Computed values

According to r2SCAN, La2Rh2AsPO2 (P4mm, tetragonal) has a shear modulus G of 45.3 GPa, an elastic modulus of 118 GPa, a ν of 0.30, a calculated density of 7.22 g/cm3, a bulk modulus under hydrostatic loading of 99.0 GPa and a universal anisotropy index A^U of 0.29.
At the r2SCAN with HSE06 band edges level, Ti on Ta's site in InTa(PO4)2(SO4) (Cc) (remark: further charges may be stable) shows an E(-/0) - E_VBM of 1.67 eV, an E_CBM - E(-/0) of 3.37 eV, an E(2-/-) - E_VBM of 4.81 eV and an E_CBM - E(2-/-) of 0.23 eV.
At the r2SCAN with HSE06 band edges level, a missing nitrogen atom in Zn2TaN3 (Cmc21, orthorhombic) (8b site (0.16, 0.17, 0.38)) shows an E(-/0) - E_VBM of 2.95 eV, an E_CBM - E(-/0) of 0.54 eV, an E(2-/-) - E_VBM of 3.29 eV and an E_CBM - E(2-/-) of 0.21 eV.
At the r2SCAN+rVV10 level, Ta2W3GeSi9 (I4mm) shows a calculated density of 9.86 g/cm3, an energy relative to competing phases of 45 meV per atom, an atomization energy per atom of 6.28 eV per atom and a total DOS at the Fermi energy of 0.16 per eV per atom.
According to r2SCAN, Ra2LuReO6 (Fm-3m, cubic) has a density of states at the Fermi level of 0.43 per eV per atom.
At the r2SCAN level, Ca2P2O7 (P21/c, monoclinic) (remark: elastically unstable) shows an elastic stiffness C46 of -10.2 GPa.
At the r2SCAN level, BaInO (P4/mmm, tetragonal) shows a calculated density of 6.40 g/cm3, an energy relative to competing phases of 72 meV per atom, an atomization energy per atom of 4.22 eV per atom and a total DOS at the Fermi energy of 0.17 per eV per atom.
At the r2SCAN+rVV10 level, InTaF6 (Fm-3m, cubic) shows an atomic volume of 25.1 A^3/atom.
At the PET-OMat-S (machine-learned potential) level, cadmium-site copper in Mg3CdO4 (Pmn21, orthorhombic) (sublattice concentration 1/4) shows a substitution energy of 1.83 eV.
At the r2SCAN level, Y2PSe (Pmmn) shows a real part ε1 of the complex permittivity for 633 nm light of 1.6 and an imaginary part of the dielectric function at 633 nm of 1.7.
According to r2SCAN, Ge3SiO8 (P3221) (at 600 K) has a κ_lat (a axis) of 2.0 W/mK, a lattice thermal conductivity along the b axis of 2.0 W/mK and a κL,c of 4.2 W/mK.
At the r2SCAN+U level, BaTaV2O8 (P1, triclinic) (remark: has imaginary modes) shows a lowest phonon frequency ω_min (imaginary shown as negative) of -42 cm⁻¹, a maximum phonon wavenumber of 997 cm⁻¹ and a frequency of the highest longitudinal optical (LO) mode at the Γ point of 977 cm⁻¹.
At the r2SCAN+rVV10 with HSE06 band edges level, a missing yttrium atom in LaYTe3 (Cmcm, orthorhombic) (at the allowed chemical potentials that minimize its formation energy) shows a formation energy (charge +1, Fermi level at VBM) of 2.83 eV, a formation energy (charge 0, Fermi level at VBM) of 2.71 eV, a formation energy (charge -1, Fermi level at VBM) of 2.72 eV, a formation energy (charge -2, Fermi level at VBM) of 2.79 eV and a formation energy (charge -3, Fermi level at VBM) of 2.94 eV.
At the r2SCAN level, Ga2AlSb3 (P3m1) shows an atomic volume of 29.0 A^3/atom.
At the r2SCAN level, BiPdSbO6 (P312, trigonal) (T = 300 K) shows a lattice contribution to the thermal conductivity of 7.1 W/mK, a κ_lat without phonon-isotope scattering of 7.1 W/mK, a phonon thermal conductivity for a grain size of 100 nm of 5.0 W/mK, a thermal diffusivity of the lattice of 3.0 mm²/s, a volumetric heat capacity at constant volume of 2.39 MJ/(m³ K) and a heat-capacity-weighted relative anharmonic linewidth (% of phonon frequency) of 1.0.
According to r2SCAN, PtZn in contact with 3C-SiC(110) has an interface energy of 2.15 J/m^2.
According to r2SCAN+U, HfV2O6 (Cm, monoclinic) has a first-neighbor distance r(V–O) of 1.76 angstrom and a first-neighbor distance r(Hf–O) of 2.07 angstrom.
According to r2SCAN+U, ZnMn3O7 (R-3, rhombohedral) (T = 300 K) has a κ_lat (a axis) of 34 W/mK, a lattice thermal conductivity along the b axis of 34 W/mK and a κL,c of 11 W/mK.
According to r2SCAN, Na4AuIBrCl (P2/m, monoclinic) (uniaxially strained by -1.6% along [001]) has a lowest Γ-point phonon frequency excluding acoustic modes (imaginary reported as negative) of 37.13 cm⁻¹, a mean clamped-ion dielectric constant of 3.460 and a zero-frequency electronic refractive index (directional average) of 1.860.
According to r2SCAN, RbRhSeS (R3m, rhombohedral) has a mean Bader atomic volume of rubidium of 25.6 Å3, a mean Bader atomic volume of rhodium of 15.9 Å3, a mean Bader atomic volume of selenium of 26.1 Å3 and a mean Bader atomic volume of sulfur of 22.7 Å3.
According to HSE06, the MgSnFeF6 (100) surface (C2, monoclinic) (10.5-Å-thick slab) has a surface energy of 0.31 J/m^2.
At the r2SCAN+rVV10 level, glassy HfON (36.6 at.% Hf, 43.7 at.% O and 19.7 at.% N) (remark: a learned potential made the glass) shows a Cahill-Pohl minimum thermal conductivity at 300 K of 0.91 W/mK, a κ_min (Cahill-Pohl, high-T limit) of 1.0 W/mK, a longitudinal sound velocity of 4.78 km s⁻¹ and a transverse sound speed cT of 2.50 km s⁻¹.
According to HSE06, a missing silver atom in Ag2MgSiSe3S (Cm, monoclinic) has an E(-/0) - E_VBM of 0.16 eV and an E_CBM - E(-/0) of 1.74 eV.
In experiments on AgAlSe2 (I-42d), the volume is 23.83 Å³/atom (diffraction). At the revPBE+D3 level, chalcopyrite AgAlSe2 shows an atomic volume of 23.9 A^3/atom.
At the r2SCAN level, Sr3Rh4Ga4 (I-43m, cubic) shows a density of states at the Fermi level of 0.45 per eV per atom.
At the r2SCAN+rVV10 shifted to the HSE06 gap level, BaSrSiSe4 (P21/m, monoclinic) shows a n∞ of 2.30, a high-frequency dielectric constant ε∞ of 5.29, a refractive index at 589 nm of 2.41, a long-wavelength refractive-index anisotropy of 0.044, a birefringence at 589 nm of 0.050 and an Abbe number Vd of 16.
At the r2SCAN level, the complex formed by a chlorine interstitial and substitutional carbon in Si shows a binding energy of the complex ((C_Si–Cl_i)[+] formed from C_Si[0] + Cl_i[+], isolated defects minus complex) of 0.40 eV.
At the r2SCAN level, Ta6Ni7Sn7 (R3) shows a formation energy per atom of -0.21 eV per atom.
According to HSE06, Fe2RuI8 (C2/m, monoclinic) has a max abs(m) in Fe atomic spheres of 3.81 Bohr magnetons, a max abs(m) in Ru atomic spheres of 0.29 Bohr magnetons and a max abs(m) in I atomic spheres of 0.13 Bohr magnetons.
At the r2SCAN level, ScZr3Zn4 (P4/mmm) shows a shear modulus G of 47.3 GPa, an elastic modulus of 123 GPa, a ν of 0.30, a calculated density of 6.56 g/cm3, a bulk modulus under hydrostatic loading of 105 GPa and a universal anisotropy index A^U of 1.8.
According to r2SCAN+rVV10, ScTaS4 (P2/m, monoclinic) (remark: has imaginary modes) has a lowest phonon frequency ω_min (imaginary shown as negative) of -115 cm⁻¹, a maximum phonon wavenumber of 388 cm⁻¹ and a frequency of the highest longitudinal optical (LO) mode at the Γ point of 376 cm⁻¹.
At the HSE06 level, hafnium-site indium in glassy HfO2 (remark: this method failed its lab check; a learned potential made the glass) shows a SD of the (0/-1) level above EV over sites of 0.19 eV, a SD of the (-1/-2) level above EV over sites of 0.25 eV, a SD of the (-2/-3) level above EV over sites of 0.40 eV and a SD of the (-1/-3) level above EV over sites of 0.28 eV.